DFT results

Within r²SCAN+rVV10, calcium subnitride [#164] is found to have a fraction of daylight transmitted by a 10-nm-thick film of 70 %, a hyperbolic window width of 1.05 eV and a mean imaginary part of the interband dielectric function from 800 to 2500 nm of 0.00.
RbNaSnF6 [Pbcn] was studied in r2SCAN, where its electron DOS mass mde equals 0.68 m0, its conduction band effective density of states Nc at 300 K equals 1.4e+19 cm^-3, its energy separation between the two lowest conduction bands equals 0.50 eV, its hole mass equals 41 m0, its effective hole mass for density of states calculations equals 18 m0 and its effective density of states for holes at T = 300 K equals 1.9e+21 cm^-3.
IrPdAl2 [Fm-3m] was studied in r2SCAN, where its reflectivity at 450 nm equals 34 %, its reflectivity at 550 nm equals 49 %, its reflectivity at 633 nm equals 64 % and its reflectivity at 650 nm equals 66 %.
Within r²SCAN with spin–orbit coupling, electrons in the conduction band of HP-bismuth sesquioxide is found to have a S (600 K, doping 1e+18 cm⁻³) of -458 μV K⁻¹, a S (600 K, doping 1e+19 cm⁻³) of -265 μV K⁻¹, a S (600 K, doping 1e+20 cm⁻³) of -106 μV K⁻¹ and a S (600 K, doping 1e+21 cm⁻³) of -65 μV K⁻¹.
Within r²SCAN+rVV10, the Al (111)–W-terminated WC (0001) interface (remark: this method failed its lab check) is found to have a work of interfacial separation per unit area of 4.09 J/m2, a metal–substrate work of adhesion Wa (not exceeding 2σ_metal) of 2.06 J/m2 and a Young–Dupré contact angle of 0 deg.
Ag7Cu3 (010) [#38] (7.9 Å film) was studied in r²SCAN+SOC (remark: doubtful: it includes the strain energy of another functional's geometry), where its surface energy γ equals 1.10 J/m2.
MgCdZnO3 [P-3m1] was studied in HSE06, where its average volume per atom equals 10.7 Å3/atom.
Within r2SCAN, a neutral Fe vacancy in L12 FePd3 [Pm-3m] (Fe-rich) is found to have a formation energy without structural relaxation of 1.62 eV and a change in total magnetic moment of -3.6 μ_B.
CaPt2Au10 [Fmmm] was studied in r2SCAN, where its interband contribution to ε2 at 0.5 eV equals 49, its interband contribution to ε2 at 0.75 eV equals 33, its interband contribution to ε2 at 1 eV equals 35, its interband contribution to ε2 at 1.25 eV equals 30, its interband contribution to ε2 at 1.5 eV equals 27 and its interband contribution to ε2 at 2 eV equals 18.
La4RhPTe2 [#10] was studied in r²SCAN+rVV10, where its real part of the relative permittivity at 633 nm equals 11 and its ε2 at 633 nm equals 7.6.
Within PBEsol, NiCu3Al3 [R3m] is found to have a lowest zone-center optical phonon frequency (negative if imaginary) of 63.62 cm^-1.
WFeNiIr [#119] was studied in r2SCAN, where its electric field gradient asymmetry η at the tungsten nucleus equals 0.00, its electric field gradient Vzz at Fe equals 3.61 ×10²¹ V/m², its electric field gradient asymmetry η at the iron nucleus equals 0.00, its electric field gradient Vzz at Ni equals -1.48 ×10²¹ V/m² and its electric field gradient asymmetry η at the nickel nucleus equals 0.00.
Within r²SCAN+rVV10, KCeCl5 [C2/c] is found to have a ΔHf of -2.27 eV per atom.
Within r2SCAN, Ce2Os2Si2C [#12] is found to have a site-resolved magnetic moment (Ce) of 0.84 μ_B.
Within HSE06, CaMgS2 [#166] is found to have a calculated Eg (direct) of 4.68 eV, a mass density of 2.63 g/cm3 and an energy relative to the most stable decomposition products of 30 meV/atom.
Y3Al4Ge2 [C2/m] was studied in r2SCAN, where its reflectivity at 450 nm equals 49 %, its reflectivity at 550 nm equals 54 %, its reflectivity at 633 nm equals 58 % and its reflectivity at 650 nm equals 58 %.
Within r²SCAN with HSE06 band edges, the Al_Hf defect in Er2HfS5 [#62] (in the growth that favours it most) (remark: further charges may be stable) is found to have a formation energy with the Fermi level at midgap of 0.77 eV.
SrCaH2Cl2 [P4mm] was studied in r2SCAN, where its in-plane (ab) electron effective mass equals 0.51 m0 and its me*[001] equals 0.91 m0.
Within r2SCAN, GaHfSe [#129] is found to have a calculated Eg^SOC of 0.00 eV.
Within r2SCAN, Ta2NiRh2 [#36] is found to have an average volume per atom of 15.0 Å3/atom.
Within r2SCAN, ordered LaGa0.8Al0.2 (101) [#123] (7.3 Å film) is found to have a density of states within about 0.2 eV of the Fermi energy of 0.778 states/eV per atom.
RbKNpBr6 [#163] was studied in r²SCAN+U, where its 4p orbital population per Rb atom (occupied states) equals 6.0, its mean energy of the filled rubidium 4p states measured from the valence band edge equals -9.23 eV, its 3p orbital population per K atom (occupied states) equals 6.0, its mean energy of the filled potassium 3p states measured from the valence band edge equals -11.86 eV, its 6d orbital population per Np atom (occupied states) equals 2.2 and its 5f orbital population per Np atom (occupied states) equals 3.8.
Within r²SCAN with spin–orbit coupling, Sr5Mo2N7 [#2] (remark: The undoped crystal's own electrons and holes change the coefficient by 10 μV/K or more up to 10¹⁸ per cm³ at 900 K, and the second set's often at heavier doping and lower temperature too. Those values hang on the gap, and on giving electrons and holes the same relaxation time. r2SCAN usually makes a gap too narrow. HSE06 gives these bands a gap of 2.09 eV; The holes are so heavy that they may hop rather than move in bands, which the calculation assumes) is found to have a relaxation-time-normalized electrical conductivity of the undoped crystal along its most conductive axis at 900 K of 0.0012 ×10¹⁸ per Ω m s, a σ2/τ (undoped, 900 K) of 0.0011 ×10¹⁸ per Ω m s and a relaxation-time-normalized conductivity at 900 K (undoped, third-highest principal value) of 0.00061 ×10¹⁸ per Ω m s.
carbon [#71] was studied in r²SCAN+rVV10, where its average volume per atom equals 10.2 Å3/atom. Experiment gives C (Immm) a volume of 10.30 Å³/atom (diffraction).